First-principles data

In experiments on Si3N4 (P63/m), the highest zone-centre phonon is 1047 cm⁻¹ (Raman).
Task: estimate the DFT-PBEsol result for beta-Si3N4 [P63/m] (started as P63) (remark: without LO-TO splitting).
Answer: highest optical phonon frequency at Γ 1041 1/cm

Task: estimate the PET-OMAD-S (machine-learned potential) result for Si2GeSn [Pmm2] (biaxially strained by +0.75% in the (001) plane) (remark: without LO-TO splitting).
Answer: highest optical phonon frequency at Γ 443 1/cm

Q: What does DFT-PBEsol give for Ta2IrCu [I4/mmm] (remark: without LO-TO splitting)?
A: The highest optical phonon frequency at Γ is 212 1/cm.

Task: estimate the DFT-PBEsol result for L12 Ni3Si (under uniaxial strain of +0.8% in the [111] direction) (remark: without LO-TO splitting).
Answer: highest optical phonon frequency at Γ 336 1/cm

Task: estimate the DFT-HSE06 result for La(HF2)3 [Pm-3] (remark: without LO-TO splitting).
Answer: highest optical phonon frequency at Γ 1412 1/cm

Task: estimate the SevenNet-0 (machine-learned potential) result for TiIrAl2 [I4/mmm] (remark: doubtful; without LO-TO splitting).
Answer: highest optical phonon frequency at Γ 293 1/cm

Task: estimate the DFT-PBEsol result for LaZn [Pm-3m] (remark: without LO-TO splitting).
Answer: highest optical phonon frequency at Γ 123 1/cm

Task: estimate the DFT-PBEsol result for orthorhombic FeSe2 (biaxially strained by -2.4% in the (100) plane) (remark: without LO-TO splitting).
Answer: highest optical phonon frequency at Γ 347 1/cm